Simulation summary

Compound & Space group & Case & lab value & Theory & Theoretical bandgap energy [eV] \\
\hline
rhombohedral CdFr$_4$P$_2$ & R-3m & - & - & r2SCAN & 0.54 \\
YZrMn4Ge4 & P4/mmm & - & - & r2SCAN & 0.00 \\
Ag2GeS3 & Cmc21 & - & optical gap 2.04 eV (extrapolated as for an indirect gap, at an unstated temperature, by diffuse reflectance, on a polycrystalline sample) & HSE06 & 1.64 \\
cubic AmF$_6$Fr$_2$Na & Fm-3m & - & - & HSE06 & 3.64 \\
cubic GeIn$_7$O$_8$Rh & F-43m & - & - & HSE06 & 1.68 \\
monoclinic Ir$_4$VW & P2/m & superlattice period 1 + 1 & - & r2SCAN+D3(BJ) & 0.00 \\
tetragonal CsF$_5$Sr$_2$ & I4/mmm & - & - & r2SCAN+rVV10+SOC & 6.52 \\
Ga2WN4 & P4122 & - & - & r2SCAN & 0.17 \\